Calculated properties

## CuGaF5 [Immm]
r2SCAN results
me* (DOS): 10 m0
effective density of states in the conduction band at room temperature: 7.9e+20 cm⁻³
ΔE to next CB (same spin): 3.91 eV
valence-band hole effective mass: 8.6 m0
hole density-of-states effective mass: 25 m0
valence-band effective DOS at room temperature: 3.1e+21 cm⁻³

## CHN [I4mm], under 2 GPa pressure
HSE06+BSE results
median energy of optical excitations: 10.16 eV

## LaNbO4 [P2/c]
r2SCAN results
remark: without LO-TO splitting
top zone-centre optical mode: 788 1/cm
expt.: LaNbO4 (C2/c): highest zone-centre phonon 803 cm⁻¹ (at room temperature, by Raman spectroscopy, on a polycrystal)

## RbV(SO4)2 [P-3]
r2SCAN+U results
me* (DOS): 4.5 m0
effective density of states in the conduction band at room temperature: 2.4e+20 cm⁻³
ΔE to next CB (same spin): 2.04 eV
ΔE from CBM to opposite-spin CBM: 1.30 eV
valence-band hole effective mass: 5.9 m0
hole density-of-states effective mass: 8.6 m0

## Pr2NiZrO6 [P21/c]
r2SCAN+U results
remark: 4f moments left out
logarithmic volume derivative of the magnetic moment: 0.00
bulk modulus: 165 GPa

## Sr2HgO2At2 [C2/m]
r2SCAN+rVV10 results
magnitude of the O quadrupole coupling constant: 7.65 MHz
max. NQR freq. (O): 2.30 MHz
electric field gradient Vzz at At: 16.7 ×10²¹ V/m²

## C3H10CdCl2O2S [Pna21]
HSE06 results
computed VBM–CBM gap: 5.7 eV

## Ni9Zn2Ge [P4/mmm]
HSE06 results
computed VBM–CBM gap: 0.0 eV

## fcc Al(110)/orthorhombic Sr3Sn2O7(100) interface, coincidence cell 2
r2SCAN+rVV10 with HSE06 band edges results
remark: this method failed a lab check: a barrier's change between two metals on one substrate
Schottky barrier Φn: -0.209 eV
Schottky barrier Φp: 4.34 eV

## A15 vanadium-gallium
r2SCANh results
remark: in its own antiferromagnetic order
net magnetization: 0.0 μ_B/atom

## ZrMnRuRh [F-43m]
r2SCAN results
4d-projected local density of states at the Fermi level per eV per zirconium atom: 0.52
3d-projected local density of states at the Fermi level per eV per manganese atom: 0.37
4d-projected local density of states at the Fermi level per eV per ruthenium atom: 0.90
4d-projected local density of states at the Fermi level per eV per rhodium atom: 0.50

## NbIrSi [F-43m], at the lattice parameters of NbIrGe
GW (G₀W₀@HSE06) results
computed VBM–CBM gap: 1.0 eV

## MgNbNi6 [P4/mmm]
r2SCAN results
shortest Nb–Ni distance: 2.54 Å
nearest-neighbour Ni–Ni distance: 2.54 Å
shortest Mg–Ni distance: 2.56 Å

## NbRh3In2 [P4/mmm]
r2SCAN results
shear modulus G: 74.6 GPa
E: 198 GPa
Poisson ratio (ν): 0.32
density ρ: 10.8 g cm⁻³
bulk modulus: 187 GPa
universal anisotropy: 0.33

## α-Na3PO4 [P-421c]
r2SCAN results
net magnetization: 0.0 μ_B/atom

## Ca2PtZn2 [C2/c]
r2SCAN results
C46: 6.6 GPa